DFT results

formula; symmetry; system; functional; remark; result; experiment
NiSbF; Pmn21; -; r²SCAN; -; "average volume of nickel atoms by Bader partitioning 12.0 Å^3; average volume of antimony atoms by Bader partitioning 25.6 Å^3; average volume of fluorine atoms by Bader partitioning 13.1 Å^3"; -
YScIn2O6 (yttrium scandium indium oxide); R3; -; r²SCAN; -; "max. EO coefficient r_ij 2.70 pm/V; largest EO figure of merit n³r 22.2 pm/V; maximum electro-optic figure of merit n³r/ε (ε along the field) 1.39 pm/V"; -
Sc2Pd4GaSn; R-3m; -; r²SCAN; -; compression modulus 138 GPa; -
Sr2CaAl2P4 (strontium calcium aluminum phosphide); C2/m; -; r²SCAN; -; "elastic stiffness C44 22.4 GPa; elastic stiffness C55 20.7 GPa; elastic stiffness C66 36.4 GPa; elastic stiffness C15 3.5 GPa; elastic stiffness C25 -2.4 GPa; elastic stiffness C35 7.1 GPa"; -
In0.0625Ga0.9375P0.5625Sb0.4375/In0.5Al0.3125Ga0.1875P on GaAs(001); -; -; HSE06 + SOC; -; "VBO (In0.0625Ga0.9375P0.5625Sb0.4375 relative to In0.5Al0.3125Ga0.1875P) 1.056 eV; calculated bandgap of In0.0625Ga0.9375P0.5625Sb0.4375 1.262 eV; calculated bandgap of In0.5Al0.3125Ga0.1875P 2.198 eV"; -
YHfP2 (yttrium hafnium phosphide); R-3m; (11-20) face, film 5.7 angstroms in thickness; r²SCAN; -; γ_surf 1.67 J/m2; -
Ba2PtGaO6; R-3m; -; r²SCAN; -; mean atomic volume 13.6 A^3/atom; -
MnGeS4; C2/m; (100) face, terminated by 2 S over MnGe; r2SCAN+rVV10; -; γ_surf 0.16 J/m2; -
monolayer PtTe2 contacted by RhTe2; -; -; r2SCAN+rVV10 with HSE06 band edges; this method failed a lab check: a barrier's change between two contacts, against spectra; "n-type SBH 0.830 eV; p-type SBH -0.179 eV"; -
HoNi2Ge2 (holmium nickel germanide); I4/mmm; (103) face, terminated by Ni over Ge; r²SCAN; -; Δz of surface Ni (positive away from the slab center) -0.45 Å; -
Rb2OsF6 (rubidium osmium fluoride); P-3m1; -; r²SCAN; -; magnitude of the spin contribution to the osmium magnetic moment in the presence of SOC 0.93 μ_B; -
K2PbF4 (potassium lead fluoride); Pbam; -; HSE06; -; calculated smallest direct gap 5.78 eV; -
SrLaO2(O2); Cm; (110) face, terminated by La over O; r²SCAN; -; E_vac − E_F 2.53 eV; -
Pd-Bi compound PdBi; P63/mmc; -; r²SCAN; without LO-TO splitting; top zone-centre optical mode 170 cm-1; -
zinc-blende GaAs; -; complex of a Si-on-As substitution and an O-on-As substitution (Si_As–O_As); HSE06; the host may rearrange around O_As–Si_As(-2); "metastable trap level E_t − E_v (−1/−2) 1.09 eV; metastable trap depth E_c − E_t (−1/−2) 0.26 eV"; -
NbN; Pm-3m; -; PBEsol; -; mean atomic volume 12.5 A^3/atom; NbN (Fm-3m): volume = 10.50 Å³/atom (diffraction)
monoclinic HfO2(10-1)/Ba2OTe(001) interface; -; -; r2SCAN+rVV10; -; "separation work 0.84 J/m2; shortest interatomic distance across the interface 2.54 Å; interface dipole 0.57 eV"; -
Fe-Ir compound FeIr2; I41/amd; -; r²SCAN; -; magnetization M 0.00 μB/atom; -
Cs3SbBr7; P4/mbm; -; r2SCAN+rVV10; -; "average Cs Bader charge 0.86 e; average Sb Bader charge 1.59 e; average Br Bader charge -0.60 e"; -
SrMgAu2Si2 (strontium magnesium gold silicide); P-3m1; -; r²SCAN; -; "volume-specific absorption cross-section σ_abs/V of a small sphere in H₂O (400–700 nm) 18 μm²/μm³; volume-specific absorption cross-section σ_abs/V of a small sphere in H₂O (700–1350 nm) 8.3 μm²/μm³"; -
AlB2(0001)/AlN(10-10) interface; -; -; r2SCAN+rVV10; -; "shortest interatomic distance across the interface 1.90 Å; interface dipole 0.351 eV"; -
TiICl2; P-1; -; r2SCAN+U+rVV10; -; "Curie point T_c 6.6 K; T_ord (mean field) 30 K; Weiss temperature θ_W 30 K; energy width of the spin-wave spectrum 29 meV; stiffness constant D in the magnon dispersion E = Dq² 12 meV Å²; exchange stiffness 0.04 pJ/m"; -
CuMg2AlSe4 (copper magnesium aluminum selenide); I-42m; Sc-on-Mg substitution (Sc_Mg); DD-RSH-CAM; further charges may be stable; "trap level E_t − E_v (+1/0) 2.95 eV; donor ionization energy (+1/0) 0.74 eV; acceptor ionization energy (0/−1) 3.62 eV; trap depth E_c − E_t (0/−1) 0.07 eV"; -
Mg-Pd-Ag compound MgPd4Ag; Cmmm; -; r²SCAN; -; Fermi-level density of states 0.45 per eV per atom; -
W4Fe2Ge (tungsten iron germanide); Cmmm; -; r²SCAN; the magnetic order is undecided; magnetization M 0.75 μB/atom; -
Mg-Pd-In compound Mg3Pd2In; P4/mmm; -; r²SCAN; -; "elastic stiffness C11 107 GPa; elastic stiffness C12 47.7 GPa; elastic stiffness C13 66.6 GPa; elastic stiffness C33 79.3 GPa; elastic stiffness C44 37.0 GPa; elastic stiffness C66 43.2 GPa"; -
PtCuAl3; P21/m; -; r²SCAN; -; "elastic stiffness C11 284 GPa; elastic stiffness C12 80.1 GPa; elastic stiffness C13 76.2 GPa; elastic stiffness C22 215 GPa; elastic stiffness C23 86.8 GPa; elastic stiffness C33 188 GPa"; -
Rb2Pt3S4; Fmmm; -; r2SCAN+rVV10 shifted to the HSE06 gap; -; "calculated blueshift of the absorption onset from the bandgap 0.20 eV; direct-transition absorption onset at α = 10 × 10⁴ cm⁻¹ 3.05 eV; direct absorption coefficient at 589 nm 0.00 per μm; ideal solar cell efficiency η (thickness L = 0.5 μm, direct absorption) 10.0 %"; -
4H-SiC(0001) contacted by Zr5Te4; -; -; r²SCAN; -; interfacial energy 1.77 J/m2; -
NbWTiC3 (niobium tungsten titanium carbide); P3m1; -; HSE06; -; wavenumber of the lowest-lying optical phonon at the Brillouin zone centre (negative if imaginary) 89.05 cm-1; -
Cu3Zn2S5 (copper zinc sulfide); R3m; -; r²SCAN; -; mean atomic volume 18.1 A^3/atom; -
Sr3V2O8(01-12)/KLaO2(10-14) heterojunction; -; -; r2SCAN+rVV10 with HSE06 band edges; -; "VBO (Sr3V2O8 relative to KLaO2) -2.11 eV; CBO (Sr3V2O8 relative to KLaO2) -2.01 eV"; -